DFT results

Q: What does r2SCAN+rVV10 give for monoclinic silicon disulfide (SiS2) (space group P21/c, No. 14) (on the lattice of GeS2) (remark: without LO-TO splitting)?
A: The maximum zone-center phonon frequency (no LO-TO splitting) is 615 cm^-1.
In experiments on unstrained SiS2 (bulk chain structure of edge-sharing tetrahedra, Ibam), the highest zone-centre phonon is 630 cm⁻¹ (Raman).

Task: estimate the r2SCAN result for tetragonal Mg6NiPtPd4 (space group I4/mmm, No. 139) (+1.6% uniaxial strain along [001]) (remark: without LO-TO splitting).
Answer: maximum zone-center phonon frequency (no LO-TO splitting) 329 cm^-1

Task: estimate the r2SCAN result for monoclinic Ca3TaO6 (space group C2/m, No. 12) (remark: has imaginary modes; without LO-TO splitting).
Answer: maximum zone-center phonon frequency (no LO-TO splitting) 760 cm^-1

Task: estimate the HSEsol result for SrPdZnAl2 (space group I4mm) (remark: without LO-TO splitting).
Answer: maximum zone-center phonon frequency (no LO-TO splitting) 277 cm^-1

Task: estimate the EAM (force field) result for orthorhombic Ti2Co7 (space group Fmmm, No. 69) (remark: without LO-TO splitting).
Answer: maximum zone-center phonon frequency (no LO-TO splitting) 430 cm^-1

Q: What does r2SCAN give for antifluorite lithium selenide (remark: without LO-TO splitting)?
A: The maximum zone-center phonon frequency (no LO-TO splitting) is 350 cm^-1.

Q: What does PBEsol give for tetragonal NaK2F3 (space group I4/mmm, No. 139) (remark: without LO-TO splitting)?
A: The maximum zone-center phonon frequency (no LO-TO splitting) is 304 cm^-1.

Q: What does r2SCAN give for LiGaSi2O6 (space group C2/c) (remark: without LO-TO splitting)?
A: The maximum zone-center phonon frequency (no LO-TO splitting) is 1113 cm^-1.